crystal  space group  case  theory  remark  calculated bandgap [eV]  experimental value
InAlGa₂As₃Sb  Cm  (100) biaxial strain, ε = +2%  evGW0@r²SCAN  -  0.76  -
Ir₃Ru  Pm3̄m  -  MS-B86bl  -  0.00  -
BiBa₃N  P6₃/mmc  -  hybrid DFT (HSE06)  -  1.45  -
SnPu₃Cs₃S₈  R3̄m  -  hybrid DFT (HSE06)  -  0.24  -
CuNiLa₂Si₄  Amm2  -  DFT (r2SCAN)  -  0.00  -
pentascandium octachloride (Sc₅Cl₈)  C2/m  -  r²SCAN+rVV10  -  0.00  -
Al₃In₂AsP₄  R3m  -  WC  -  0.78  -
NiSr₂H₆  Cmce  -  hybrid DFT (HSE06)  -  2.29  -
Pm2Hf2O7  Fd-3m  -  hybrid DFT (HSE06)  4f levels left out  5.37  -
B3 magnesium telluride  -  -  GW (G₀W₀@r²SCAN)  -  4.02  band gap 3.6 eV
Zn₂SeS  P4/nmm  m/n superlattice, m = 4, n = 4  DFT (r2SCAN)  -  0.00  -
BaBePH  P3m1  (11-20) surface, 9.9 Å film  rVV10+SOC  -  1.26  -